Computed values

GW (G₀W₀@PBEsol) predicts that wurtzite BeO (-1.5% biaxial strain in the (0001) plane) has a calculated E_gap of 10.64 eV. Experiment gives unstrained BeO (P63mc) a band gap of 10.59 eV (ground-state structure, not zinc-blende). PBEsol gives trigonal GaBP2 [P3m1, No. 156] (+1.2% biaxial strain in the (0001) plane) a lowest ω_opt(Γ) (< 0 if imaginary) of 116.3 cm⁻¹, an orientation-averaged phonon thermal conductivity at 300 K of 49.41 W/mK, a basal-plane (⊥ c) lattice thermal conductivity at T = 300 K of 52.72 W/mK, a κ_ph ∥ c at 300 K of 42.80 W/mK and a lattice thermal conductivity (κ_xx + κ_yy + κ_zz)/3 at 300 K with one isotope per element of 52.43 W/mK. vdW-DF-cx predicts that rhombohedral Te5I2 [R-3m, No. 166] has a density of 6.27 g/cm^3 and a D(E_F) of 0.03 per eV per atom. r2SCAN predicts that tetragonal Sn4CdK2 [I-42m, No. 121] has a volume per atom of 37.8 Å³ per atom. LDA gives a sheet of WTe2 (two layers, parallel, Te over Te) a calculated lowest direct bandgap of 1.102 eV. r2SCAN gives anatase TiO2 (temperature: 300) a largest eigenvalue of κ_lat (r2SCAN, phonon BTE, T = 300 K) of 11.91 W/mK, a mean κ_lat at 300 K with no phonon–isotope scattering (r2SCAN phonon BTE) of 10.34 W/mK, a relative weight of four-phonon processes in the scattering of heat-conducting phonons at 300 K (r2SCAN Boltzmann transport) of 13 % and a mean free path above which phonons carry half of the heat at 300 K (Boltzmann transport, r²SCAN) of 24.4 nm. rigid-ion Morse (force field) gives orthorhombic ZnSiO3 [Imm2, No. 44] (-1% biaxial strain in the (010) plane) an energy difference ΔE with respect to the unstrained lattice of 2.462 meV per atom and an average in-plane normal stress (+ tensile, − compressive) of -4.415 GPa. GW (G₀W₀@PBE) gives half-Heusler TiNiGe [F-43m] a calculated lowest direct bandgap of 2.032 eV. HSE06 gives monoclinic Ga2Se3 a volume per atom of 25.5 Å³ per atom. In experiments on it, the volume is 24.56 Å³/atom (diffraction). PBEsol predicts that tetragonal Zn2HgS3 [I-4m2, No. 119] has a lowest ω_opt(Γ) (< 0 if imaginary) of 34.35 cm⁻¹. r²SCAN+rVV10 gives orthorhombic CoHf5LuTe2 [Amm2, No. 38] a calculated E_gap of 0.00 eV. r²SCAN+rVV10 gives monoclinic MoO3·H2O [P2_1, No. 4] a density of 3.87 g/cm^3 and a cohesive energy E_c of 4.81 eV per atom. In the lab, H2MoO4 (phase not stated) shows a density of 3.112 g/cm³. r²SCAN+rVV10 predicts that orthorhombic Be2Rb2O3 [Cmce, No. 64] has a bulk modulus K of 52 GPa. r²SCAN+U predicts that tetragonal SnMnO4 [I4_1md, No. 109] has a largest altermagnetic splitting between spin-up and spin-down bands of 0.16 eV, an average altermagnetic (AM) splitting of opposite-spin bands of 0.037 eV and an energy of the lowest non-altermagnetic order relative to the lowest altermagnetic order of 0.0 meV per magnetic atom. MACE-MPA-0 (machine-learned potential) gives tetragonal CaGe2 [I4/mmm, No. 139] a volume per atom of 25.0 Å³ per atom. PET-OMAD predicts that hexagonal AgCaGe [P-62m, No. 189] has a temperature derivative of pressure at constant volume and 300 K from a machine-learned interatomic potential of 4.69 MPa/K. r2SCAN predicts that monoclinic Rh4Ni7H4 [C2/m, No. 12] has a largest site-resolved magnetic moment of 0.85 μB, a μ_0M of 0.63 T, an absolute value of the spin polarization at E_F of 70 % and an energy change from FM to the most stable non-FM ordering of 67 meV per magnetic atom. AM05 predicts that antiperovskite Sc3InN [Pm-3m] has a volume per atom of 17.4 Å³ per atom. When it is measured, the volume is 17.60 Å³/atom (diffraction). PBEsol gives rhombohedral TiPbS2 [R-3m, No. 166] a 300 K nanowire resistivity for a square cross section 8 nm on a side of 35.0 μΩ·cm. r2SCAN gives tetragonal Mo3Nb [P4/mmm, No. 123] a volume per atom of 16.1 Å³ per atom. PBEsol, Reuss's bound at 300 K predicts that tetragonal Bi2Ba4O [I4mm, No. 107] has a Reuss-averaged bulk modulus at 300 K (PBEsol) of 30.6 GPa. PBEsol predicts that cubic ZnLiP [F-43m, No. 216] (remark: without LO-TO splitting) has a highest optical phonon frequency at Γ of 385 cm⁻¹. When it is measured, the highest zone-centre phonon is 363 cm⁻¹ (Raman scattering). r2SCAN gives rhombohedral AlSi6P [R3m, No. 160] an enthalpy of formation of -0.01 eV per atom. r2SCAN gives Ta3Sb [Pm-3n] a DOS near E_F (about ±0.2 eV) of 0.322 states/eV per atom.